First-principles data

monoclinic GeAsP in #5, at 300 K by r2SCAN+rVV10 => frequency below which heat is carried (50%) 38 cm-1, frequency below which heat is carried (90%) 82 cm-1
orthorhombic Rh5PtAl6 in #65 by r²SCAN => shear modulus 93.8 GPa, Young's modulus 245 GPa, Poisson ratio 0.31, density 8.99 g/cm³, hydrostatic bulk modulus 211 GPa, universal anisotropy index 1.2
cubic Pt(111) on a hexagonal Al5C3N(0001) substrate by r2SCAN+rVV10 (remark: this method failed a lab check: work of separation) => work of separation 2.19 J/m²
tetragonal IrIn6 in #123, +1.5% biaxial strain in the (110) plane by r²SCAN => strain normal to the (110) plane -1.964 %
monoclinic K2CeScS4 in #10 by r2SCAN+rVV10 => hole mass (along b) 11 m_e
trigonal MnScIrO6 in #163 by r2SCAN+U => field gradient's asymmetry (Mn) 0.00, field gradient Vzz (Sc) 0.81 ×10²¹ V/m², field gradient's asymmetry (Sc) 0.00
trüstedtite (trinickel tetraselenide) by GGA-PBEsol => computed band gap 0.00 eV [lab value: Ni3Se4 (C2/m): band gap 0 eV (metallic, no gap)]
trigonal TaMo4Ni in #156 by EAM (force field) => volume 16.5 Å³/atom
tetragonal La2CuGaAl6 in #99 by r²SCAN => interband ε2 (0.5 eV) 92, interband ε2 (0.75 eV) 53, interband ε2 (1 eV) 49, interband ε2 (1.25 eV) 40, interband ε2 (1.5 eV) 31, interband ε2 (2 eV) 27
orthorhombic Cr2FeC in #62 by r²SCAN => bulk modulus 152 GPa
orthorhombic ErPtZn in #62, (210) surface plane, top layer Pt, then Er by r²SCAN => tensile surface stress averaged over directions 1.1 N/m
orthorhombic Y3Ir2Ga9 in #71 by r²SCAN => plasma frequency 2.91 eV, rms Fermi velocity 4.75 ×10⁵ m/s, resistivity times mean free path 31.2 ×10⁻¹⁶ Ω m², lowest plasma frequency 2.76 eV, highest plasma frequency 3.18 eV, resistivity times mean free path along best axis 27.7 ×10⁻¹⁶ Ω m²